DFT results

- SrSnVO5 (C2/c): r²SCAN+U mean local plus induced spin moment per V atom 1 Bohr magnetons
- C13H13Cl4N2OSb (P-1): r²SCAN+rVV10 formation energy from the elements -0.28 eV/atom
- niningerite (MgS): DFT-r2SCAN G 58 GPa, modulus of elasticity 139 GPa
- PoCl (C2/m), biaxial ε∥ = +2.25%, (001) plane: rVV10 lowest q = 0 optical phonon frequency ν_opt (minus sign if imaginary) 30.43 cm-1
- RbAgThSe3 (Cmcm): r²SCAN+rVV10 formation energy from the elements -1.52 eV/atom
- SrGa2Te4 (Cccm): r²SCAN + SOC (remark: The undoped crystal's own electrons and holes change the coefficient by 10 μV/K or more up to 10¹⁸ per cm³ at 600 K and up to 10¹⁹ at 900 K, and the second set's often at heavier doping and lower temperature too. Those values, of which some even have their sign reversed, hang on the gap, and on giving electrons and holes the same relaxation time. r2SCAN usually makes a gap too narrow. HSE06 gives these bands a gap of 0.85 eV) Seebeck coefficient S of the undoped material at 300 K -349 μV K⁻¹, Seebeck coefficient S of the undoped material at 600 K -230 μV K⁻¹, Seebeck coefficient S of the undoped material at 900 K -172 μV K⁻¹
- LaCoAl2 (Cmcm): DFT-r2SCAN CIE 1976 lightness 77, colour parameter a* 1, CIELAB b* 1, CIELAB chroma 2
- Sc2Te (I4/mmm): DFT-r2SCAN shortest Sc–Sc bond length 2.91 Å, NN Sc–Te separation 2.94 Å
- SrIr4Bi12 (Im-3): r²SCAN+rVV10 bulk modulus B0 87 GPa
- ErSi contact on Si(110), with Sc segregation: r²SCAN with HSE06 band edges (remark: this method failed its lab check; 4f levels left out) Schottky barrier height for electrons 0.41 eV, Schottky barrier height for holes 0.70 eV
- SiO2 (I-42d): HISS theoretical Eg^dir 8.551 eV; vs lab value: SiO2 (P42/mnm): optical gap = 8.75 eV (single crystal, 290 K, optical absorption threshold)
- OsSe2Cl12 (Fdd2): DFT-HSE06 theoretical bandgap 1.43 eV
- Pt15IrSe16 (Fmmm): DFT-r2SCAN largest atomic magnetic moment 0.56 Bohr magnetons, saturation magnetization 0.00 T, energy by which FM order is favored over the best competing order -1 meV per magnetic atom
- In2GaP3 (P3m1), (0001)-plane biaxial strain: -2.25%, cell clamped out of plane: GW (G0W0@PBE) theoretical Eg^dir 1.328 eV
- ordered Hf0.5Ti1.5Ga (Pmc21), neutral vacant Ga site (Va_Ga) (next to 1 Hf and 8 Ti), 24-atom supercell, elemental reference states: DFT-r2SCAN E_form 2.80 eV
- SrIr6In6 (Immm): DFT-r2SCAN principal component of the electric field gradient at the strontium site -0.82 ×10²¹ V/m², strontium electric field gradient (EFG) asymmetry parameter 0.87, unsigned quadrupole coupling constant (QCC) of Sr 6.08 MHz, maximum strontium nuclear quadrupole resonance (NQR) frequency 0.949 MHz
- La3IrIn (Cmmm): DFT-r2SCAN density of states at the Fermi level with spin-orbit coupling 0.60 per eV per atom
- Ti4Ir2Si3Ge (Cm): DFT-r2SCAN volumetric mass density 8.215 g cm⁻³, average nearest-neighbor distance 2.460 Å, unit-cell edge length a 12.29 Å, b-axis length 7.840 Å, c lattice constant 8.692 Å, β angle of the conventional unit cell 135.0 degrees
- braunite (Mn7SiO12): r²SCAN+U constant-volume specific heat capacity at 298 K 0.612 J/(g K)
- Sn4Sb (R-3m): DFT-r2SCAN volumetric mass density 6.85 g cm⁻³, decomposition energy (negative if stable) 99 meV atom⁻¹, cohesive energy per atom 3.03 eV/atom, N(EF) 0.44 per eV per atom
- stannite Cu2CdSnSe4 (I-42m): DFT-r2SCAN average QTAIM atomic volume of Cu 15.6 Å^3, average QTAIM atomic volume of Cd 21.9 Å^3, average QTAIM atomic volume of Sn 22.2 Å^3, average QTAIM atomic volume of Se 30.3 Å^3
- WNiCuAl (F-43m): EAM (force field) lowest q = 0 optical phonon frequency ν_opt (minus sign if imaginary) 176.0 cm-1
- V5Se4 (I4/m), pressure: 12 GPa: DFT-PBEsol density of states within about 0.2 eV of the Fermi energy 0.623 states/eV per atom
- TiFePt2 (I4/mmm): DFT-PBEsol resistivity at 300 K with current parallel to a 15 μΩ-cm, c-axis resistivity at 300 K 9.9 μΩ-cm